Calculated properties

Q: What does DFT (r2SCAN) give for the (10-11) 4H-Ge surface (Ge termination above Ge and Ge)?
A: The tensile surface stress τ averaged over in-plane directions is 1.5 N/m.

Task: estimate the DFT (r2SCAN) result for SnPd6Sr2As (R-3m, no. 166).
Answer: unscreened Drude plasma energy 3.16 eV, minimum unscreened plasma energy over polarizations 2.42 eV, lowest plasmon energy ħω_pl 9.92 eV, LSPR quality factor −ε′/ε″ (λ = 633 nm) 0.01, solar absorptance α_s (opaque) 47 % and visible transmittance T_vis at a film thickness of 10 nm 30 %

Task: estimate the r²SCAN+rVV10 result for Au(001) on Si-ended CoSi(111) (FeSi structure).
Answer: W_sep 2.80 J/m², interfacial work of adhesion (bounded above by 2γ of the metal) 2.79 J/m² and interfacial distance 1.29 Å

Task: estimate the hybrid DFT (HSE06) result for Ru2Ca2Ge2C (C2/m, no. 12).
Answer: calculated bandgap 0.00 eV

Task: estimate the hybrid DFT (HSE06) result for the (100) surface of Ba3AlO4F (Pnma) (ending in O (out of OF) over F (out of OF), 2 Ba, Al, 2 O, Ba, O, O, Ba, 2 O, Al, 2 Ba, OF, OF and 2 Ba, from the bulk band edges).
Answer: CBM depth below vacuum -0.36 eV

Q: What does DFT (r2SCAN) give for GaIrY (Pnma, no. 62)?
A: The DOS(E_F) is 0.67 per eV per atom.

Q: What does DFT (r2SCAN) give for Ag2CrSi (P4/nmm)?
A: The D_calc is 8.38 g/cc, the decomposition energy ΔE_d (compound minus competing phases) is 57 meV per atom, the E_coh per atom is 3.54 eV atom⁻¹ and the DOS at the Fermi level is 0.35 per eV per atom.

Task: estimate the DD-RSH-CAM result for a nitrogen-for-oxygen substitution in V2ZrCaO8 (I-4m2, no. 119) (Wyck. 8i, x/a = 0.2, y/b = 0, z/c = 0.66) (remark: further charges may be stable).
Answer: (+3/+2) level relative to the valence band maximum 2.27 eV, (+3/+2) level's depth below the conduction band minimum 3.08 eV, (+2/+1) level relative to the valence band maximum 2.36 eV, (+2/+1) level's depth below the conduction band minimum 2.99 eV, (+1/0) level relative to the valence band maximum 2.58 eV and (+1/0) level's depth below the conduction band minimum 2.78 eV

Task: estimate the r²SCAN+U+rVV10 result for TiAl2I6Br2 (C2/m, no. 12).
Answer: cell volume per atom 37.8 A^3/atom

Task: estimate the r²SCAN+rVV10 result for AuK3Se2 (R-3c, no. 167).
Answer: 298 K rms displacement ⟨u_c²⟩^(1/2) of potassium atoms 0.168 Å, K RMS displacement ⊥ c at 298 K 0.165 Å, 298 K rms displacement ⟨u_c²⟩^(1/2) of gold atoms 0.131 Å, Au RMS displacement ⊥ c at 298 K 0.152 Å, 298 K rms displacement ⟨u_c²⟩^(1/2) of selenium atoms 0.131 Å and Se RMS displacement ⊥ c at 298 K 0.161 Å

Task: estimate the DFT (r2SCAN) result for MgGe2O5 (P-1) (at 300 K).
Answer: a-axis lattice thermal conductivity of a single 100 nm grain 5.9 W m⁻¹ K⁻¹, intragranular κ_lat along the b axis (grain size 100 nm) 5.8 W m⁻¹ K⁻¹ and phonon thermal conductivity in the c direction inside one 100 nm grain 5.7 W m⁻¹ K⁻¹

Task: estimate the DFT (r2SCAN) result for Ni3TiY2Ge4 (P-4m2, no. 115).
Answer: principal EFG component V_zz at the Y site 2.37 ×10²¹ V/m², asymmetry parameter η of the Y EFG tensor 0.79, principal EFG component V_zz at the Ti site -0.48 ×10²¹ V/m², asymmetry parameter η of the Ti EFG tensor 0.00, Ti quadrupolar coupling constant C_Q (absolute value) 2.86 MHz and highest Ti NQR frequency 0.613 MHz

Q: What does r²SCAN+rVV10 give for C11H12Cl2N2OS2 (P-1, no. 2)?
A: The m_e* (DOS) is 8.5 m_e, the N_c at 300 K is 6.3e+20 cm⁻³, the gap to the next-higher conduction band is 0.00 eV, the hole effective mass is 7.4 m_e, the hole DOS effective mass is 5.5 m_e and the hole effective density of states (Nv) at 300 K is 3.2e+20 cm⁻³.

Q: What does hybrid DFT (HSE06) give for a neutral strontium vacancy defect in OsTiSr2O6 (Fm-3m, no. 225) (40-atom supercell) (remark: doubtful: the run may have ended in a false, metastable or unconverged electronic or spin state)?
A: The D(E) averaged from about 0.4 eV below to about 0.4 eV above E_F is 0.354 states/eV per atom.

As measured, MoWC2 (hexagonal, P-6m2) has a superconducting temperature of 6.8 K (polycrystal, magnetic susceptibility).
Q: What does Eliashberg theory (on r²SCAN's linear response, with PBEsol's spin-orbit correction) give for MoWC2 (Pmm2, no. 25)?
A: The linear specific heat coefficient γ_el (r2SCAN, incl. any SOC correction) is 1.92 mJ/(mol K²), the superconducting transition temperature from anisotropic Eliashberg theory in r2SCAN, including any correction for spin-orbit coupling is 0.0 K, the λ_e-ph is 0.18, the isotropic Eliashberg T_c is 0.0 K, the λ_ep⟨(ħω)²⟩ in r²SCAN, including any correction for spin–orbit coupling is 572 meV² and the α²F-weighted log-average phonon energy from r2SCAN, including any correction for SOC is 43.1 meV.

Q: What does r²SCAN shifted to the HSE06 gap give for La4Sr3O9 (R3, no. 146)?
A: The energy at which direct absorption first reaches 1 per micrometre is 5.18 eV, the calculated onset energy in excess of the band gap E_g is 0.59 eV, the energy at which direct absorption first reaches 10 per micrometre is 5.83 eV, the 589 nm absorption coefficient due to k-conserving transitions is 0.00 per μm and the ideal solar conversion efficiency of a 0.5 micron thick PV cell without phonon-assisted absorption is 0.0 %.

Task: estimate the r²SCAN+U+rVV10 result for VCoBr6 (C2/m, no. 12).
Answer: V quadrupolar coupling constant C_Q (absolute value) 10.2 MHz and highest V NQR frequency 2.07 MHz

Q: What does r²SCAN+rVV10 give for tetragonal TiAl3(101) on a rhombohedral Bi2Se3(0001) substrate (remark: this method failed a lab check: work of separation)?
A: The W_sep is 1.73 J/m².

Task: estimate the EAM (force field) result for AuNi3Fe2 (P4/mmm, no. 123) (constrained to the Fe2Ni3Cu lattice).
Answer: lowest q = 0 optical phonon frequency ν_opt (minus sign if imaginary) 74.62 cm^-1

Q: What does DFT (PBEsol) give for Ga4AlN3As2 (P1, no. 1) (remark: doubtful)?
A: The mean high-frequency relative permittivity is 9.843 and the directionally averaged long-wavelength refractive index is 3.137.

Task: estimate the r²SCAN+rVV10 result for β-HfNI.
Answer: electron effective mass in the ab plane 0.63 m_e and electron effective mass along c 14 m_e

Q: What does DFT (r2SCAN) give for Zr2ScC2O2 (R-3m, no. 166)?
A: The calculated bandgap is 0.00 eV.

Q: What does DFT (r2SCAN) give for AlPt4Sr2Si3 (P-4m2, no. 115) (remark: metallic, and in good metals electrons carry most of the heat)?
A: The Pugh ratio (K/G) is 3.32, the P-wave velocity V_P is 4.25 km s⁻¹, the speed of sound (transverse waves) is 1.97 km s⁻¹, the average elastic wave velocity v_m is 2.22 km s⁻¹, the Debye temperature is 249 K and the κ_ph,min is 0.65 W m⁻¹ K⁻¹.

Q: What does DFT (r2SCAN) give for VZn (P21/m)?
A: The average Bader volume per V atom is 12.7 Å³ and the average Bader volume per Zn atom is 15.0 Å³.

Q: What does DFT (r2SCAN) give for LiHoO2 (P21/c)?
A: The per-axis rms displacement of Li atoms from equilibrium at 0 K is 0.089 Å, the per-axis rms displacement of Ho atoms from equilibrium at 0 K is 0.030 Å and the per-axis rms displacement of O atoms from equilibrium at 0 K is 0.056 Å.

Q: What does DFT (r2SCAN) give for CaSeO3 (P21/c, no. 14) (600 K)?
A: The frequency ω at which the normalized cumulative κ_L of 100 nm grains reaches 50% is 62 cm^-1 and the frequency ω at which the normalized cumulative κ_L of 100 nm grains reaches 90% is 217 cm^-1.

As measured, Mo (Im-3m) has a plasma energy of 7.2 eV (295 K, Drude fit).
Task: estimate the DFT (r2SCAN) result for body-centered cubic Mo.
Answer: unscreened Drude plasma energy 8.67 eV, lowest plasmon energy ħω_pl 11.18 eV, solar absorptance α_s (opaque) 34 %, visible transmittance T_vis at a film thickness of 10 nm 13 % and interband ε_2 averaged over 800–2500 nm 18

Task: estimate the r²SCAN, from the Fermi surface result for Ga2ZnPt2 (P-3m1, no. 164).
Answer: ⟨ħω_p⟩ 6.64 eV

Task: estimate the DFT (r2SCAN) result for PbCoRuO6 (P312, no. 149) (P = 6 GPa).
Answer: lowest q = 0 optical phonon frequency ν_opt (minus sign if imaginary) 106.0 cm^-1

Task: estimate the DFT (r2SCAN) result for L12 TiCo3 (Pm-3m) (remark: doubtful).
Answer: D(E) averaged from about 0.2 eV below to about 0.2 eV above E_F 0.819 states/eV per atom, average electron speed at the Fermi level 2.829 10⁵ m/s, spin polarisation near the Fermi level -92.64 % and maximum atom-resolved spin moment 1.281 μ_B

Q: What does DFT (r2SCAN) give for In4AuAg3Sr2 (P-4m2, no. 115)?
A: The unscreened plasma frequency is 4.97 eV, the root-mean-square Fermi velocity is 7.40 ×10⁵ m/s, the interconnect figure of merit ρλ is 15.4 ×10⁻¹⁶ Ω m², the min. plasma freq. is 2.71 eV, the largest principal plasma frequency is 5.77 eV and the ρλ product along the best axis is 11.5 ×10⁻¹⁶ Ω m².

As measured, unstrained Li2O (Fm-3m) has a band gap of 8.0 eV.
Task: estimate the r²SCAN0 result for Li2O (Pnma) (-0.75% uniaxial strain along [001]).
Answer: calculated bandgap 9.00 eV